{"compound": "monoclinic FePO4", "space_group": "P21/c", "method": "r²SCAN+U", "maximum magnetic moment on an individual atom [μ_B]": 3.90, "saturation magnetization [T]": 0.00, "lowest energy among non-FM spin configurations, referenced to FM [meV per magnetic atom]": -29, "experiment": "FePO4 (Pnma): ordered moment 4.15 μB (for Fe, at 2 K, by neutron diffraction, on a powder)"}
{"compound": "film of hexagonal LiPd(0001) on monoclinic Ag2SiS3(001)", "method": "r²SCAN+rVV10 with HSE06 band edges", "remark": "this method failed a lab check: a barrier's change between two metals on one substrate", "Schottky barrier to the conduction band [eV]": -0.11, "Schottky barrier to the valence band [eV]": 2.62}
{"compound": "kyanite-type Al2GeO5", "system": "Co_Al defect, site 2i at 0.04 0.32 0.3", "method": "HSE", "(+/0) charge transition level above the VBM [eV]": 0.82, "(+/0) charge transition level below the CBM [eV]": 5.22, "(0/-) charge transition level above the VBM [eV]": 3.20, "(0/-) charge transition level below the CBM [eV]": 2.84}
{"compound": "CaF2", "space_group": "Fm-3m, #225", "method": "AFQMC on cohesion (against r²SCAN)", "auxiliary-field quantum Monte Carlo correction to the cohesive energy [eV/atom]": -0.08}
{"compound": "CdMgP4Sn2", "space_group": "I-4, #82", "method": "r²SCAN+rVV10", "cell volume per atom [Å³/atom]": 25.0}
{"compound": "CrFeAs", "space_group": "P-62m", "method": "r²SCAN+DMFT at 600 K with a fixed double counting", "spectral weight on magnetic ions normalised to the total at the poorer edge of the DMFT energy gap, assigned 0 if there is no gap or a broad band sets it [%]": 0.00, "DMFT average long-lived local moment per Fe atom [μ_B]": 1.09}
{"compound": "HfH2S", "space_group": "R3m", "method": "r²SCAN", "pressure derivative of the band gap [meV/GPa]": -10.8, "calculated derivative of the band gap with respect to ln V [eV]": 1.39, "calculated dE_g^dir/d ln V [eV]": 1.40, "modulus of hydrostatic compression [GPa]": 128}
{"compound": "Sr3Cu2Sc2O5Se2", "space_group": "I4/mmm", "method": "r²SCAN", "remark": "has imaginary modes", "softest phonon mode frequency (negative if unstable) [cm-1]": -66, "high-frequency edge of the phonon DOS [cm-1]": 812, "highest LO phonon frequency at Γ [cm-1]": 812}
{"compound": "CaInY", "space_group": "P6_3/mmc, #194", "method": "r²SCAN", "calculated bandgap energy [eV]": 0.00}
{"compound": "Au2BaSbSn", "space_group": "I-4m2, #119", "method": "HSE", "density of electronic states g(E) within roughly 0.4 eV on either side of the Fermi level [states/eV per atom]": 0.340}
{"compound": "HfNbO4", "space_group": "C2/c, #15", "method": "r²SCAN", "maximum magnetic moment on an individual atom [μ_B]": 0.44, "saturation magnetization [T]": 0.00, "lowest energy among non-FM spin configurations, referenced to FM [meV per magnetic atom]": -5}
{"compound": "AlO9V3", "space_group": "C2/c, #15", "system": "F_O defect, site 8f at 0.17 0.04 0.85", "method": "HSE", "remark": "further charges may be stable", "(+/0) charge transition level above the VBM [eV]": 2.54, "(+/0) charge transition level below the CBM [eV]": 1.35}